Simulation summary

crystal & space group & case & functional & remark & result & measured \\
\hline
monoclinic Au$_{5}$Sn$_{2}$Sb$_{2}$ (gold tin antimonide) & #12 & V$_{\mathrm{Sn}}^{0}$ center, 27 atoms per supercell, pure elements as reference & HSE06 & doubtful: it includes the strain energy of another functional's geometry & E$_{form}$ 0.66 eV & - \\
half-Heusler RuVSb & - & - & r²SCAN & - & Pugh ratio (K/G) 3.26; P-wave velocity V$_{P}$ 5.44 km s⁻¹; transverse wave speed c$_{T}$ 2.54 km s⁻¹; Debye sound velocity v$_{D}$ 2.86 km s⁻¹; θ$_{Debye}$ 324 K; κ$_{L}$,min 0.85 W/m-K & - \\
C13H15F5OZn & P-1 & - & r2SCAN+rVV10 & - & average volume per atom 9.5 Å³/atom & - \\
BaSn2F10 & C2/c & - & HSE06 & - & calculated direct band gap 6.92 eV; calculated band gap with SOC 6.92 eV; calculated direct gap E$_{g}$,dir with spin-orbit coupling included 6.92 eV & - \\
monoclinic Mg-Ni-Sn compound MgNi$_{4}$Sn$_{5}$ & #12 & - & r²SCAN & - & optical reflectivity R at 450 nm 46 %; optical reflectivity R at 550 nm 58 %; optical reflectivity R at 633 nm 61 %; optical reflectivity R at 650 nm 61 % & - \\
monoclinic In$_{2}$Te$_{3}$ (indium telluride) & #9 & CB electrons & r2SCAN+SOC & The undoped crystal's own electrons and holes change the coefficient by 10 μV/K or more up to 10¹⁸ per cm³ at 900 K, and the second set's often at heavier doping and lower temperature too. Those values hang on the gap, and on giving electrons and holes the same relaxation time. r2SCAN usually makes a gap too narrow. HSE06 gives these bands a gap of 1.03 eV & maximum S²σ/τ at 300 K for abs(S) ≥ 100 μV/K 1.4 ×10¹⁰ W/(m K² s) & - \\
tetragonal Sc-Ni-Bi compound Sc$_{5}$Ni$_{2}$Bi & #140 & - & r²SCAN & - & E$_{form}$ of the lowest-energy stoichiometric antisite pair 1.16 eV & - \\
monoclinic Sr$_{2}$SnO$_{8}$H$_{8}$ & #14 & - & HSE06 & - & ε$_{inf}$ 2.69; refractive index (RI) 1.64; birefringence 0.019; normal-incidence reflectance below the band gap 0.059; α$_{e}$ 16.1 Å³ per formula unit & - \\
Ge$_{2}$ON$_{2}$(110)/Ca$_{3}$BN$_{3}$(110) interface & - & - & r2SCAN+rVV10 & - & work of separation 1.98 J/m^2; smallest cross-interface atomic separation 1.83 angstrom; interface dipole potential 2.16 eV & - \\
monoclinic V$_{2}$Ba$_{2}$Te$_{2}$O$_{11}$ & #11 & - & HSE06 & - & ε$_{inf}$ 3.59; refractive index (RI) 1.89; birefringence 0.131; normal-incidence reflectance below the band gap 0.095; α$_{e}$ 30.7 Å³ per formula unit & - \\
rhombohedral Sc$_{4}$C$_{2}$O & #166 & - & r²SCAN & - & real part of the relative permittivity at 633 nm 7.1; imaginary part of the relative permittivity at 633 nm 5.2 & - \\
Zn2V2O7 & P-1 & - & r²SCAN & - & E$_{form}$ -2.20 eV/atom & - \\
hexagonal Ba-Tl compound BaTl$_{2}$ & #194 & - & r²SCAN & - & per-atom electron population of the occupied Ba(5p) states 5.9; normalized first moment of the occupied Ba 5p projected density of states about E$_{F}$ -14.36 eV; per-atom electron population of the occupied Tl(6s) states 1.5; normalized first moment of the occupied Tl 6s projected density of states about E$_{F}$ -6.57 eV; per-atom electron population of the occupied Tl(6p) states 2.3; normalized first moment of the occupied Tl 6p projected density of states about E$_{F}$ -2.08 eV & - \\
Cu(HSO4)2 & P21/c & (010) surface & r2SCAN+U+rVV10 & - & surface energy per unit area 0.42 J/m^2 & - \\
cubic Cu$_{3}$FeS$_{4}$ (copper iron sulfide) & #215 & - & r²SCAN & - & η of the EFG at S 0.00; S NQCC (absolute value) 3.05 MHz; highest S NQR frequency 1.53 MHz & - \\
hexagonal RuB (ruthenium boride) & #194 & - & r²SCAN & - & E$_{form}$ -0.18 eV/atom & - \\
hexagonal LaSeF & #187 & hole-type charge carriers & HSE06+SOC & - & maximum S²σ/τ at 300 K for abs(S) ≥ 100 μV/K 6.0 ×10¹⁰ W/(m K² s) & - \\
trigonal ZnHgTe$_{2}$ (zinc mercury telluride) & #156 & -3% (11-20) biaxial strain & SevenNet-l3i5 (machine-learned potential) & - & strain-induced change in total energy 10.51 meV per atom; direction-averaged in-plane stress σ$_{ip}$ (positive for tension) -1.612 GPa & - \\
monoclinic Ba-Mg-In compound Ba$_{8}$MgIn$_{2}$ & #12 & - & r²SCAN & - & per-atom electron population of the occupied Ba(5p) states 6.0; normalized first moment of the occupied Ba 5p projected density of states about E$_{F}$ -14.55 eV; per-atom electron population of the occupied In(5s) states 1.7; normalized first moment of the occupied In 5s projected density of states about E$_{F}$ -4.85 eV; per-atom electron population of the occupied In(5p) states 3.7; normalized first moment of the occupied In 5p projected density of states about E$_{F}$ -0.77 eV & - \\
skutterudite RhAs$_{3}$ & - & - & rev-vdW-DF2 & - & average volume per atom 19.4 Å³/atom & volume 18.86 Å³/atom (diffraction) \\
tetragonal Ca$_{2}$Ir$_{3}$PdSi$_{4}$ (calcium iridium palladium silicide) & #115 & - & r²SCAN & - & real part of the relative permittivity at 633 nm -11; imaginary part of the relative permittivity at 633 nm 14 & - \\
rhombohedral AcBaAsTe & #160 & - & r2SCAN+rVV10 & - & splitting of the top two valence bands 0.00 eV & - \\
orthorhombic In$_{5}$BP$_{5}$Sb & #25 & - & r²SCAN & - & E$_{form}$ -0.09 eV/atom & - \\
orthorhombic Ca2ThH8 & #71 & - & r²SCAN & - & splitting of the top two valence bands 0.52 eV & - \\
RbHoO$_{2}$(0001) covered by GeS(100) & - & - & r2SCAN+rVV10 with HSE06 band edges & 4f levels left out & valence-band edge of GeS above that of RbHoO$_{2}$ -0.589 eV; conduction-band edge of GeS above that of RbHoO$_{2}$ -3.96 eV & - \\
tetragonal Sc-Hf-Ti-Ir compound Sc$_{2}$HfTiIr$_{4}$ & #139 & - & r²SCAN & - & total magnetic moment per atom 0.00 Bohr magnetons per atom & - \\
monoclinic La$_{2}$InN$_{3}$ (lanthanum indium nitride) & #15 & - & r²SCAN & - & per-atom electron population of the occupied La(5d) states 1.5; occupied La 5d band center relative to the valence band maximum -2.04 eV; per-atom electron population of the occupied La(4f) states 0.2; occupied La 4f band center relative to the valence band maximum -1.04 eV; per-atom electron population of the occupied In(5s) states 0.8; occupied In 5s band center relative to the valence band maximum -6.42 eV & - \\
orthorhombic Ca$_{2}$BN$_{2}$H & #62 & - & r²SCAN & - & closest B–N contact distance 1.32 angstrom; closest Ca–N contact distance 2.33 angstrom; closest Ca–H contact distance 2.35 angstrom & - \\
triclinic Au$_{2}$BaSiSe$_{3}$S & #1 & - & r2SCAN+rVV10 shifted to the HSE06 gap & - & RI (long-wavelength limit) 2.61; ε$_{inf}$ 6.82; n(589 nm) 2.84; Δn (long-wavelength limit) 0.180; refractive-index anisotropy at 589 nm 0.215; direct absorption edge (α = 1 μm⁻¹) 2.58 eV & - \\
triclinic Hf$_{2}$MoO$_{6}$ (hafnium molybdenum oxide) & #2 & (01-1) surface plane & r2SCAN+rVV10 & - & work function Φ 4.67 eV & - \\
rhombohedral Mg-Y-Ni compound Mg$_{3}$YNi$_{8}$ & #160 & Cd$_{\mathrm{Mg}}$ center (next to 4 Mg and 12 Ni), site fraction 1/12 & vdW-DF & - & density of states N(E) averaged over approximately E$_{F}$ ± 0.4 eV 0.917 states/eV per atom & - \\
orthorhombic Ti-Mn-Fe compound Ti$_{6}$Mn$_{5}$Fe & #71 & - & r2SCAN+SOC & - & MAE per unit volume 0.027 MJ/m³; E$_{MAE}$ 0.0046 meV per magnetic atom; magnetocrystalline anisotropy field μ₀H_A 0.20 T; magnetic hardness parameter κ 0.55; theoretical maximum energy product 23 kJ/m³; spin magnetization μ₀M 0.34 T & - \\